{"compound": "1T-hafnium disulfide", "space_group": "P3̄m1, trigonal", "method": "optB88-vdW", "calculated band gap [eV]": 1.08, "measured": "band gap 2.0 eV (1T layered)"}
{"compound": "La₂CuS₄", "space_group": "P2₁/m, monoclinic", "method": "DFT-r2SCAN", "Fermi-level density of states [per eV per atom]": 0.088}
{"compound": "ordered CaCdSi₀.₅Ge₀.₅", "space_group": "Imma, orthorhombic", "method": "AM05", "calculated band gap [eV]": 0.00}
{"compound": "RbScAs₂O₇", "space_group": "P2₁/c, monoclinic", "method": "DFT-r2SCAN", "r2SCAN band gap without spin-orbit coupling [eV]": 4.63}
{"compound": "Ge₂V₂O₇", "space_group": "C2/c, monoclinic", "method": "r2SCAN+DMFT at 600 K", "spectral weight on magnetic ions normalised to the total at the poorer edge of the DMFT energy gap, assigned 0 if there is no gap or a broad band sets it [%]": 84}
{"compound": "Ba₃Hf₂O₇", "space_group": "I4/mmm, tetragonal", "system": "substitutional Dy on the Ba site, Wyckoff 4e, fractional coordinates (0, 0, 0.19), defect formation energy minimized over allowed chemical potentials", "method": "r2SCAN with HSE06 band edges", "remark": "further charges may be stable", "defect formation energy E^f for a mid-gap Fermi level [eV]": 0.34}
{"compound": "amorphous Ti₂₀.₁La₇.₆Ge₆.₉O₆₅.₄", "method": "r2SCAN+rVV10", "remark": "a learned potential made the glass", "density (d) [g/cm^3]": 4.672, "E-modulus [GPa]": 100.525, "mean cationic coordination number ⟨CN⟩": 5.805, "bond length (mean) [Å]": 2.083, "energy of formation from the elements [eV/atom]": -3.126}
{"compound": "amorphous Zn60Si20W20 oxide", "method": "r2SCAN+rVV10", "remark": "a learned potential made the glass; this method failed its lab check; its conductivities tend to be low", "thermal conductivity at 100 K from Allen-Feldman theory [W/(m·K)]": 0.370, "thermal conductivity at 150 K from Allen-Feldman theory [W/(m·K)]": 0.466, "thermal conductivity at 200 K from Allen-Feldman theory [W/(m·K)]": 0.527, "thermal conductivity at 250 K from Allen-Feldman theory [W/(m·K)]": 0.568, "thermal conductivity at 400 K from Allen-Feldman theory [W/(m·K)]": 0.639, "thermal conductivity at 500 K from Allen-Feldman theory [W/(m·K)]": 0.663}
{"compound": "SrNd₃Ti₄O₁₂", "space_group": "Pm, monoclinic", "method": "DFT-r2SCAN", "formation energy [eV/atom]": -3.47}
{"compound": "iron metagermanate clinopyroxene", "space_group": "C2/c, monoclinic", "method": "r2SCAN+U", "CBM effective mass [m0]": 0.37}
{"compound": "Ga₃SiCN₃", "space_group": "Pm, monoclinic", "system": "substitutional Bi on the Si site", "method": "the study of a defect (r2SCAN, against HSE06's band edges)", "ΔHf of the defect at EF = E_VBM + Eg/2 in its most favorable growth limit [eV]": 5.05}
{"compound": "La₈Bi₅Te", "space_group": "I4̄, tetragonal", "method": "r2SCAN+rVV10", "La 5d electron count per atom (filled states)": 2.2, "lanthanum 5d band centre (filled states only, Fermi level at zero) [eV]": -2.00, "La 4f electron count per atom (filled states)": 0.1, "lanthanum 4f band centre (filled states only, Fermi level at zero) [eV]": -1.63, "Bi 6s electron count per atom (filled states)": 1.6, "bismuth 6s band centre (filled states only, Fermi level at zero) [eV]": -10.91}